First-principles data

Bi2GeO5 (Cmc21, no. 36), Ge antisite on the Bi site by DD-RSH-CAM => transition level (3+/+) above Ev 1.39 eV, transition level (3+/+) below Ec 3.49 eV, transition level (+/−) above Ev 3.13 eV, transition level (+/−) below Ec 1.75 eV
HfNiBC (P4/nmm, no. 129) by DFT-r2SCAN => calculated E_gap 0.0 eV
Sr2InZrO6 (P21/c) by DFT-r2SCAN => electric field gradient Vzz at Sr -4.16 ×10²¹ V/m², ηQ(Sr) 0.43, modulus of the strontium nuclear quadrupole coupling e²Qq/h 30.7 MHz, highest Sr NQR frequency 5.04 MHz, electric field gradient Vzz at In 1.23 ×10²¹ V/m², ηQ(In) 0.70
ZrTaIr2 (Amm2) by DFT-r2SCAN => formation energy per atom -0.8 eV atom⁻¹
BiFePaO6 (Cmm2) by r²SCAN+U => E above hull 129 meV/atom, density 7.94 g/cm^3, ΔEf with SOC -2.264 eV atom⁻¹
TiNi5 (Cmmm, no. 65) by DFT-HSE06 (remark: doubtful: it includes the strain energy of another functional's geometry) => formation energy per atom -0.2 eV atom⁻¹
ordered NiGe0.5Si0.5 (P4/nmm, no. 129), (001) biaxial strain, ε = +1.5% by DFT-PBEsol (remark: doubtful) => density of states N(E) averaged over approximately EF ± 0.2 eV 0.311 states/eV per atom, strain-induced change in total energy 4.580 meV/atom
ordered Mg0.5Cd0.25Zn0.25Te (P-4m2, no. 115), pressure: 1.5 GPa by DFT-r2SCAN => lowest optical phonon frequency at Γ (imaginary shown as negative) 32.55 cm-1, average high-frequency dielectric constant 6.157, long-wavelength refractive index n∞ averaged over polarisation directions 2.481
312 MAX phase Ti3SnC2 by DFT-r2SCAN => formation energy per atom -0.9 eV atom⁻¹
Na2HgS2 (I4/mmm), on the lattice of Na2HgSe2 by DFT-PBEsol => low-frequency dielectric constant 9
MnAuZn3 (Cmcm, no. 63) by DFT-r2SCAN => Bader partial charge averaged over Mn sites 0.74 e, Bader partial charge averaged over Au sites -1.08 e, Bader partial charge averaged over Zn sites 0.11 e
BeSe2 (C2/m, no. 12), pressure: 2 GPa by PET-MAD-S 1.6 (machine-learned potential) (remark: doubtful) => volume per atom 18 A^3/atom
CPb3 (P3m1) by DFT-HSE06 => volume per atom 27 A^3/atom
DyFeO3 (Pnma) by DFT-r2SCAN => Neel point ignoring 4f magnetism 613 K, mean-field ordering temperature excluding 4f moments 834 K, Curie–Weiss temperature excluding 4f moments -779 K, energy width of the spin-wave spectrum 96 meV, maximum magnon velocity 33 km/s
Zr3Ru4Al (R-3m, no. 166) by DFT-r2SCAN => elastic constant C11 318 GPa, elastic constant C12 133 GPa, elastic constant C13 148 GPa, elastic constant C33 309 GPa, elastic constant C44 104 GPa, elastic constant C14 18.8 GPa
Ca8Mg (I4/mmm, no. 139) by DFT-r2SCAN => closest Ca–Ca contact distance 3.70 Å, distance between the nearest calcium and magnesium atoms 3.76 Å
WTi3 (Cmmm, no. 65) by DFT-HSE06 => volume per atom 17 A^3/atom
double perovskite La2ZnPtO6, Pt antisite on the Zn site, under the most favorable growth conditions for the defect by r²SCAN with HSE06 band edges (remark: further charges may be stable) => defect formation energy ΔHD,q (q = +2, EF = EV) -1.74 eV, defect formation energy ΔHD,q (q = 0, EF = EV) 2.18 eV, defect formation energy ΔHD,q (q = -1, EF = EV) 4.94 eV
P63/mmc NiAs(10-10) on P-6m2 ZrTe(10-10) by r²SCAN+rVV10 => work of separation 0.38 J/m2, shortest nearest-neighbour distance across the interface 2.97 Å, work function difference (NiAs minus ZrTe) 0.39 eV
alpha-quartz silica (P3221, no. 154), Hf-on-Si substitution neighboring a S-on-O substitution by DFT-HSE06 (remark: some electrons of Hf_Si–S_O(-2) may be the host's own; the host may rearrange around Hf_Si–S_O(-2)) => total magnetization for charge state q = -2 0 Bohr magnetons
PdBi (P21/c, no. 14) by DFT-r2SCAN => volume per atom 21 A^3/atom [expt.: PdBi (P63/mmc): volume 22.04 Å³/atom (diffraction)]
Ti2TaVN2 (P4mm, no. 99), (100) biaxial strain, ε = -1.5% by PET-OMat-S (machine-learned potential) => volume per atom 12 A^3/atom
Ta4ZnGa (P4/mcc) by DFT-r2SCAN => ρλ product along the least favorable axis 22.1 ×10⁻¹⁶ Ω m²
BaSn2IF5 (Pmma, no. 51) by DFT-r2SCAN => 5p-projected electron count per I site in the occupied bands 5.5, normalized first moment of the occupied I 5p projected density of states about the VBM -1.20 eV, 2p-projected electron count per F site in the occupied bands 5.7, normalized first moment of the occupied F 2p projected density of states about the VBM -4.72 eV
La21Fe8Sn7C12 (Fm-3m) by DFT-r2SCAN => bandgap calculated with spin–orbit coupling (SOC) 0.00 eV
LaRhPt2Ga4 (R-3m, no. 166) by DFT-r2SCAN => CIELAB lightness L* 75, CIELAB red-green coordinate a* 0.00, CIE b* 3, CIELAB chroma C* 3
Mg2Ir2B (Cmmm) by DFT-r2SCAN => electric field gradient Vzz at Mg -0.84 ×10²¹ V/m², ηQ(Mg) 0.26, modulus of the magnesium nuclear quadrupole coupling e²Qq/h 4.04 MHz, highest Mg NQR frequency 1.20 MHz, electric field gradient Vzz at B 2.13 ×10²¹ V/m², ηQ(B) 0.22
C8H11NO2S (P-1, no. 2) by r²SCAN+rVV10 => valence-band separation Ev1 − Ev2 0.14 eV
Sr3Ca3SeTeS4 (C2, no. 5) by DFT-PBEsol => calculated E_gap 1.8 eV
Hf2Nb3Ga4 (P21/c, no. 14) by DFT-r2SCAN => ρλ product along the least favorable axis 29.0 ×10⁻¹⁶ Ω m²
Cu2HfSe3 (C2/m) by DFT-PBEsol => volume per atom 20 A^3/atom
PtCoO2(01-12)/BP(111)B by r²SCAN+rVV10 (remark: this method failed a lab check: work of separation) => work of separation 2.20 J/m2